Simulation summary

compound  symmetry  method  remark  result  experiment
A-type Y<sub>2</sub>O<sub>3</sub>  P-3m1  GW (G0W0 from r2SCAN)  -  computed direct band gap 6.51 eV; renormalisation factor Z at the valence-band maximum 0.77; spectral weight of the quasiparticle peak at the CBM 0.84; computed band gap with SOC 6.33 eV; computed smallest direct gap including spin–orbit coupling (SOC) 6.51 eV  Y2O3 (Ia-3): band gap 5.5 eV; Y2O3 (bixbyite, Ia-3): band gap 5.5 eV
cubic HfBi<sub>12</sub>O<sub>20</sub>  I23  r2SCANh  -  computed direct band gap 3.92 eV; computed band gap with SOC 3.18 eV; theoretical density 9.29 g/cm3; signed distance to the hull of all other phases (positive above) 28 meV per atom  -
monoclinic ZnCuBaF<sub>7</sub>  P2<sub>1</sub>/c  hybrid DFT (HSE06)  -  computed direct band gap 3.23 eV  -
monoclinic Tl<sub>2</sub>Te<sub>3</sub>  Cc  r2SCAN, corrected for spin-orbit coupling  -  computed direct band gap 0.78 eV  Tl2Te3 (C2/c): band gap 0.7 eV
monoclinic Mn<sub>2</sub>Ca<sub>11</sub>N<sub>10</sub>  Cm  hybrid DFT (HSE06)  -  computed direct band gap 1.53 eV  -
monoclinic ZrAuKTe<sub>3</sub>  P2<sub>1</sub>/m  hybrid DFT (HSE06)  -  computed direct band gap 0.53 eV; computed band gap with SOC 0.29 eV; computed smallest direct gap including spin–orbit coupling (SOC) 0.44 eV  -
tetragonal ZnCuAgGeTe<sub>4</sub>  I-4  hybrid DFT (HSE06)  -  computed direct band gap 0.37 eV; computed band gap with SOC 0.13 eV  -
tetragonal AcPb<sub>2</sub>NaSe<sub>4</sub>  I4/mmm  hybrid DFT (HSE06)  -  computed direct band gap 1.26 eV; computed band gap with SOC 0.48 eV; computed smallest direct gap including spin–orbit coupling (SOC) 0.48 eV  -
C9H10HoNO9  P-1  hybrid DFT (HSE06)  4f levels left out  computed direct band gap 3.75 eV  -
monoclinic Ba<sub>2</sub>GeP<sub>2</sub>  P2<sub>1</sub>/c  hybrid DFT (HSE06)  -  computed direct band gap 1.18 eV; computed band gap with SOC 0.94 eV  -
rhombohedral Cs<sub>3</sub>RbPb<sub>5</sub>PoC<sub>4</sub>O<sub>12</sub>F<sub>4</sub>  R3m  PBE0  -  computed direct band gap 3.29 eV; theoretical density 5.75 g/cm3  -
trigonal TiNaCsBr<sub>6</sub>  P312  hybrid DFT (HSE06)  -  computed direct band gap 2.95 eV; computed band gap with SOC 2.88 eV  -